Computed values

formula, space group, case, method, remark, result, measured
Sc₅Rh₄Si₆, #71, -, DFT (r2SCAN), -, ε2 at 0.5 eV excluding the intraband (Drude) term 42; ε2 at 0.75 eV excluding the intraband (Drude) term 35; ε2 at 1 eV excluding the intraband (Drude) term 21; ε2 at 1.25 eV excluding the intraband (Drude) term 20; ε2 at 1.5 eV excluding the intraband (Drude) term 20; ε2 at 2 eV excluding the intraband (Drude) term 14, -
hexagonal MoTe₂(0001) with a rhombohedral KPrO₂(0001) overlayer, -, -, r2SCAN+rVV10 with HSE06 band edges, 4f levels left out, VBO (KPrO₂ relative to MoTe₂) 0.292 eV; CBO (KPrO₂ relative to MoTe₂) 4.11 eV, -
Ca₂Pt₃AgGe₄, #115, "neutral platinum on the germanium site (PtGe) (site 1 of 3), 30-atom cell, from the pure elements", DFT (r2SCAN), -, E_form 0.41 eV, -
L12 TiAl3, Pm-3m, "Li substituting for Al, 1 in 24", DFT (PBEsol), -, mean density of states in a window of roughly ±0.4 eV centred on EF 0.525 states/eV per atom, -
Ca₂SnI₆, #162, -, r2SCAN+rVV10, -, one-dimensional r.m.s. amplitude of vibration of calcium atoms at 0 K 0.059 Å; one-dimensional r.m.s. amplitude of vibration of tin atoms at 0 K 0.048 Å; one-dimensional r.m.s. amplitude of vibration of iodine atoms at 0 K 0.049 Å, -
CuHg₂GaTe₄, #121, p-type carriers, r2SCAN + spin-orbit coupling, "The undoped crystal's own electrons and holes change the coefficient by 10 μV/K or more up to 10¹⁹ per cm³ at 300 K, up to 10¹⁹ at 600 K and up to 10²⁰ at 900 K, and the second set's often at heavier doping and lower temperature too. Those values, of which some even have their sign reversed, hang on the gap, and on giving electrons and holes the same relaxation time. r2SCAN usually makes a gap too narrow", (PF/τ)_max (300 K) 4.5 ×10¹⁰ W/(m K² s); (PF/τ)_max (600 K) 14 ×10¹⁰ W/(m K² s); (PF/τ)_max (900 K) 28 ×10¹⁰ W/(m K² s), -
CaRu(PO4)2, C2/m, -, DFT (r2SCAN), -, magnetization M 0.00 μ_B/atom, -
double perovskite Ca₂NiWO₆, -, at 300 K, r2SCAN+U, -, intragranular κ_lat along the a axis (grain size 100 nm) 3.7 W/(m·K); κL ∥ b (within one 100 nm grain) 3.4 W/(m·K); intragranular κ_lat along the c axis (grain size 100 nm) 3.8 W/(m·K), -
P63/mmc MnAs(10-10) on Fm-3m MgO(100), -, -, r2SCAN+rVV10, this method failed a lab check: work of separation, W_sep 0.361 J m⁻², -
Cd₂STe, #122, -, PET-OMAD-S (machine-learned potential), -, lowest zone-center optical phonon frequency (negative if imaginary) 38.35 cm⁻¹, -
"Fm-3m ZrC(100) on Fm-3m HoN(100), fit 2", -, -, r2SCAN+rVV10, this method failed a lab check: work of separation, W_sep 0.890 J m⁻², -
YCuAg, #12, -, DFT (r2SCAN), -, mass density 7.339 g cm⁻³; mean NN distance 2.652 Å; unit-cell parameter a 9.898 Å; b-axis lattice constant 4.035 Å; c lattice constant 7.071 Å; lattice angle β of the conventional cell 123.5 degrees, -
tetragonal Ag2MgS4Sn, P-42m, Nd atom occupying an Ag lattice site, r2SCAN with HSE06 band edges, further charges may be stable; 4f levels left out, trap level Et − Ev (0/2+) 0.85 eV; trap depth Ec − Et (0/2+) 0.75 eV, -
La₇SbP₅, #63, -, r2SCAN+rVV10, -, E_above_hull 0.0 meV atom⁻¹; cohesive energy (E_coh) 5.53 eV per atom; mass density 5.40 g cm⁻³; formation energy with SOC -1.674 eV per atom, -
BaCoO₃, #5, -, hybrid DFT (HSE06), -, maximum absolute local magnetic moment on Co (atomic-sphere integration) 1.00 Bohr magnetons; maximum absolute local magnetic moment on O (atomic-sphere integration) 0.12 Bohr magnetons, "BaCoO3 (hexagonal, chains of face-sharing CoO6 octahedra, P63/mmc): ordered moment = 0.53 μB (for Co, neutron powder diffraction)"
Zr₃VRu₄, #123, -, DFT (r2SCAN), -, mean Bader effective charge QB of Zr 1.55 e; mean Bader effective charge QB of V 1.06 e; mean Bader effective charge QB of Ru -1.43 e, -
Sc₃AlO₆, #146, -, GW (G₀W₀@r2SCAN), -, optical absorption threshold at 10 per micron 7.045 eV; reflectance at 589 nm 9.856 %; index of refraction n for 589 nm light 1.915; optical constant k at λ = 589 nm 0.000; index of refraction n for 193 nm light 2.323; optical constant k at λ = 193 nm 0.000, -
BiTh₂N₂, #139, -, DFT (r2SCAN), -, ε2 at 0.5 eV excluding the intraband (Drude) term 8.3; ε2 at 0.75 eV excluding the intraband (Drude) term 1.9; ε2 at 1 eV excluding the intraband (Drude) term 0.90; ε2 at 1.25 eV excluding the intraband (Drude) term 0.61; ε2 at 1.5 eV excluding the intraband (Drude) term 0.42; ε2 at 2 eV excluding the intraband (Drude) term 0.80, -
C₁₀H₁₆CaCuO₁₀, #2, -, r2SCAN+rVV10, -, depth of the other spin channel's band edge below the valence band maximum 0.65 eV; E_CBM(opposite spin) − E_CBM 2.12 eV, -
Mg₂Cd₃SSe₄, #44, "neutral selenium vacancy (VSe) (next to 3 Cd and 1 Mg), 30-atom cell", DFT (r2SCAN), -, calculated largest spacing between adjacent energy levels near the Fermi level 2.065 eV; calculated E_LUMO − E_HOMO 2.065 eV, -
Pd₁₂GaBi₃, #123, -, DFT (r2SCAN), -, bismuth 6s occupation number per atom 1.7; occupied Bi 6s band center relative to the Fermi level -11.53 eV; bismuth 6p occupation number per atom 2.9; occupied Bi 6p band center relative to the Fermi level -4.81 eV, -
BaMg₂(AsO₄)₂, #148, -, DFT (r2SCAN), -, elastic stiffness constant C11 192 GPa; elastic stiffness constant C12 61.5 GPa; elastic stiffness constant C13 35.0 GPa; elastic stiffness constant C33 56.6 GPa; elastic stiffness constant C44 45.2 GPa; elastic stiffness constant C14 -6.0 GPa, -
Li₂BaSe₂, #139, -, DFT (r2SCAN), -, VB1–VB2 splitting 0.25 eV, -
MnNiCuIn, #216, -, DFT (r2SCAN), -, Mn local moment 3.91 Bohr magnetons; Ni local moment 0.32 Bohr magnetons; Cu local moment 0.04 Bohr magnetons; In local moment -0.03 Bohr magnetons, -
FrZnAmSe3, Cmcm, -, hybrid DFT (HSE06), -, calculated E_gap 1.08 eV, -
MnSc2Se2S2, Cm, -, DFT (r2SCAN), -, maximum spin moment within an atomic sphere 4.30 Bohr magnetons, -
ZnBeTe2, Cm, -, r2SCAN+rVV10 and r2SCAN, -, elastic stiffness constant C11 104 GPa; elastic stiffness constant C12 28.3 GPa; elastic stiffness constant C13 37.7 GPa; elastic stiffness constant C22 101 GPa; elastic stiffness constant C23 35.7 GPa; elastic stiffness constant C33 96.9 GPa, -
Au(001) bonded to BaO(001) (rock salt type), -, -, r2SCAN+rVV10, this method failed a lab check: a work of adhesion's change between two substrates, W_sep 0.860 J m⁻²; work of adhesion Wad (at most 2γ_metal) 0.856 J m⁻²; Young's contact angle 113 degrees, -
La₃CuGeSe₇, #173, -, rev-vdW-DF2, -, calculated E_gap 1.09 eV, "band gap = 2.0 eV (hexagonal, approximate value)"
"CdMgTe (Cd content 56.25%)/Hg₀.₅Cd₀.₅Se₀.₁₈₇₅Te₀.₈₁₂₅ interface, (001) orientation, at the in-plane lattice constant of CdTe", -, -, HSE06 + spin-orbit coupling, -, CBO (Hg₀.₅Cd₀.₅Se₀.₁₈₇₅Te₀.₈₁₂₅ relative to Cd₀.₅₆₂₅Mg₀.₄₃₇₅Te) -1.146 eV; VBO (Cd₀.₅₆₂₅Mg₀.₄₃₇₅Te relative to Hg₀.₅Cd₀.₅Se₀.₁₈₇₅Te₀.₈₁₂₅) -0.473 eV; calculated energy gap of Cd₀.₅₆₂₅Mg₀.₄₃₇₅Te 1.941 eV; calculated energy gap of Hg₀.₅Cd₀.₅Se₀.₁₈₇₅Te₀.₈₁₂₅ 0.322 eV, -
bromapatite (Ca₅(PO₄)₃Br), -, -, DFT (r2SCAN), -, in-plane electron effective mass m*ab 0.55 m_e; effective electron mass in the c direction 0.47 m_e, -
Pt₈B₂P, #12, -, DFT (r2SCAN), -, intensity reflection coefficient at 450 nm 54 %; intensity reflection coefficient at 550 nm 55 %; intensity reflection coefficient at 633 nm 54 %; intensity reflection coefficient at 650 nm 54 %, -